Crystal, Space group, System, Theory, Remark, Result, observed
MgPd2Au6, P42/mnm, -, r2SCAN, -, average imaginary part of the interband relative permittivity (800–2500 nm) 37, -
La3FeBi, Amm2, -, r2SCAN+rVV10, -, density of states at the Fermi level with spin-orbit coupling 0.65 per eV per atom, -
Sb8Te9, R-3m, -, r2SCAN, -, modulus of rigidity 15 GPa; tensile modulus 38 GPa, -
Ca2Rh2Zn15, R-3m, -, r2SCAN, -, imaginary part of the interband dielectric function at 0.5 eV 127; imaginary part of the interband dielectric function at 0.75 eV 93; imaginary part of the interband dielectric function at 1 eV 61; imaginary part of the interband dielectric function at 1.25 eV 42; imaginary part of the interband dielectric function at 1.5 eV 29; imaginary part of the interband dielectric function at 2 eV 19, -
CsRb2InBrCl3, Pm, -, HSE06, -, volume 39.3 Å3/atom, -
beryllium oxide, P42/mnm, "Be_i, defect formation energy minimized over growth conditions", r2SCAN with HSE06 band edges, further charges may be stable, energy of formation for net charge +2 with the electron chemical potential at the VBM -5.64 eV; energy of formation for net charge +1 with the electron chemical potential at the VBM 1.09 eV; energy of formation for net charge 0 with the electron chemical potential at the VBM 8.01 eV; energy of formation for net charge -1 with the electron chemical potential at the VBM 15.88 eV; energy of formation for net charge -2 with the electron chemical potential at the VBM 23.69 eV; energy of formation for net charge -3 with the electron chemical potential at the VBM 31.81 eV, -
Re3Se4Te2, P-3m1, -, r2SCAN+rVV10, -, magnetic moment per atom 0.47 μ_B/atom, -
ZrOsSi, Pnma, electrons, r2SCAN + spin-orbit coupling, "The undoped crystal's own electrons and holes change the coefficient by 10 μV/K or more up to 10²¹ per cm³ at 300 K, up to 10²¹ at 600 K and up to 10²¹ at 900 K, and the second set's often at heavier doping and lower temperature too. Those values, of which some even have their sign reversed, hang on the overlap, and on giving electrons and holes the same relaxation time. HSE06 gives these bands a gap of 0.02 eV", Seebeck coefficient at 900 K and a carrier concentration of 1e+18 cm⁻³ -26 uV/K; Seebeck coefficient at 900 K and a carrier concentration of 1e+19 cm⁻³ -27 uV/K; Seebeck coefficient at 900 K and a carrier concentration of 1e+20 cm⁻³ -33 uV/K; Seebeck coefficient at 900 K and a carrier concentration of 1e+21 cm⁻³ -80 uV/K, -
stannite CuZn2InS4, -, "Mg_Cu, defect formation energy minimized over growth conditions", r2SCAN with HSE06 band edges, -, energy of formation for net charge +1 with the electron chemical potential at the VBM -0.80 eV; energy of formation for net charge 0 with the electron chemical potential at the VBM 1.22 eV, -
W3S8O, Cmmm, at a pressure of 4 GPa, r2SCAN, -, volume 25.2 Å3/atom, -
ScSiSe3, P-31m, -, LDA, -, compression modulus 33 GPa, -
Rb5LiO2Te, P4/mmm, antisite Rb on the Li sublattice, r2SCAN+rVV10 with HSE06 band edges, -, full width at half maximum of the emission band at 300 K for electron capture at charge +1 0.39 eV, -
SrZn2Ga3, P6/mmm, -, r2SCAN, -, maximum ρλ over the transport axes 10.5 ×10⁻¹⁶ Ω m², -
GaAlO3, Pna21, "Mg_Ga, site 4a: 0.18 0.84 0.19", DD-RSH-CAM, further charges may be stable, acceptor ionization energy (0/-) 2.47 eV; acceptor level (0/-) below Ec 4.53 eV, -
Fe2Co2Pt3, Cmmm, -, r2SCAN, -, unscreened Drude plasma energy 5.35 eV; lowest unscreened intraband plasma energy over electric-field directions 4.57 eV; negative of the ratio of the real to the imaginary part of the permittivity at 633 nm 0.15; solar-weighted absorptance of an optically thick sample 35 %; visible light transmittance of a 10 nm film 15 %; bandwidth of hyperbolic dispersion 0.00 eV, -
skutterudite LaRu4Sb12, -, -, r2SCAN, -, theoretical Eg 0.00 eV, "band gap = 0 eV (a metal, no gap)"
Sr2AgAu4Ge3, P-4m2, -, r2SCAN, -, elastic stiffness constant C11 117 GPa; elastic stiffness constant C12 44.3 GPa; elastic stiffness constant C13 73.0 GPa; elastic stiffness constant C33 113 GPa; elastic stiffness constant C44 18.3 GPa; elastic stiffness constant C66 13.8 GPa, -
TeSe, P1, hole carriers, r2SCAN + spin-orbit coupling, "The undoped crystal's own electrons and holes change the coefficient by 10 μV/K or more up to 10¹⁸ per cm³ at 600 K and up to 10¹⁹ at 900 K, and the second set's often at heavier doping and lower temperature too. Those values hang on the gap, and on giving electrons and holes the same relaxation time. r2SCAN usually makes a gap too narrow. HSE06 gives these bands a gap of 0.86 eV", peak relaxation-time-normalized power factor at 300 K with S at least 100 μV K⁻¹ in absolute value 27 ×10¹⁰ W/(m K² s), -
LiI·H2O, Pmma, -, r2SCAN+rVV10, -, volume 15.1 Å3/atom, -
Pb2YPaS6, R3, -, r2SCAN+rVV10 shifted to the HSE06 gap, -, n(E ⊥ c) at 589 nm 2.87; refractive index n in the crystallographic c direction at λ = 589 nm 2.77, -
cubic lanthanum oxyfluoride, F-43m, -, HSE06, -, theoretical Eg 6.72 eV, -
AcTcPO, P4/nmm, -, r2SCAN, -, Tc-site μ_spin magnitude (incl. SOC) 0.32 μB; net μ_spin (SOC) 0.42 μB per formula unit, -
CoPdSb2, P-3m1, "(10-10) surface, outermost layer Sb, subsurface CoPd", r2SCAN, -, work function 4.78 eV, -
HfNb5C4, C2/m, -, r2SCAN, -, formation enthalpy -0.65 eV/atom, -